crystal; symmetry; case; method; remark; result; observed
CrAlLi2O4; #13; -; DFT-HSE06; -; Heyd–Scuseria–Ernzerhof (HSE06) energy gap Eg 5.56 eV; -
ordered W0.25Mo0.75S2; #44; -1.5% biaxial strain parallel to (010); GFN1-xTB (tight binding); doubtful: it relaxed to a cell whose proportions differ from the given one's by over 8%; average volume per atom 17.1 Å3/atom; -
K2CaHfSe4; P2/m; -; DFT-HSE06; -; calculated VBM–CBM gap 1.70 eV; -
LiTe; #194; -; DFT-r2SCAN; -; formation energy from the elements -0.81 eV/atom; -
RuCaB4; #65; -; DFT-PBEsol; -; "phonon-limited electrical resistivity at 300 K in the lowest-resistivity direction 17.63 μΩ cm; electrical resistivity anisotropy ratio (max/min) 2.82; phonon-limited electrical resistivity at 77 K from the Ziman formula 1.37 μΩ cm; temperature coefficient of resistivity (TCR) due to electron-phonon scattering at 300 K 0.486 % per K; τ_Drude(300 K) 19.7 fs; unscreened plasma energy ħω_p calculated with the PBEsol functional 3.16 eV"; -
HfSiS4; #141; -; DFT-PBE; -; CBM effective mass 0.36 m_e; -
CrB; #63; -; DFT-r2SCAN; -; net spin moment 0.00 μB per atom; -
AuCuPd2; #156; -; DFT-PBEsol; -; "calculated density 13.54 g/cm3; mean nearest-neighbour (NN) spacing 2.653 Å; lattice constant a 2.757 Å; cell parameter along the c axis 8.819 Å; average Au-site bond length (12 nearest neighbors) 2.757 Å"; -
NbTi2SbTe5; #8; -; r2SCAN+D4; -; net spin moment 0.00 μB per atom; -
PbBaNa2; #59; -; r2SCAN+rVV10; -; "calculated density 4.49 g/cm3; energy relative to the most stable decomposition products -9 meV per atom; cohesive energy Ec 2.31 eV/atom; total DOS at the Fermi energy 0.03 per eV per atom"; -
Ca3SbAs; #62; -; mBJ; -; calculated Eg (mBJ) 1.44 eV; -
Cu2TlSe2; #139; -; DFT-PBEsol; -; formation energy from the elements -0.24 eV/atom; formation enthalpy -118.6 kJ/mol (298 K, EMF of cells with a Cu+ solid electrolyte)
SnSi2C3; #44; nanosheet, 2 layers thick; DFT (LDA); doubtful; cleavage energy 0.17 J/m²; -
NaBaN; P4/mmm; -; DFT-r2SCAN; -; average volume per atom 25.7 Å3/atom; -
TlSbS2; #11; -; a calculation of effective masses (r2SCAN on HSE06's structure, without spin-orbit coupling); -; "hole effective mass in the lightest direction 0.473 m_e; largest principal effective mass of holes 0.997 m_e; splitting between the top two valence bands at the VBM 0.36 eV; maximum electron or hole effective mass over all directions 1.00 m_e"; -
Be2SiS4; I-42m; -; DFT-r2SCAN; -; average volume per atom 17.1 Å3/atom; -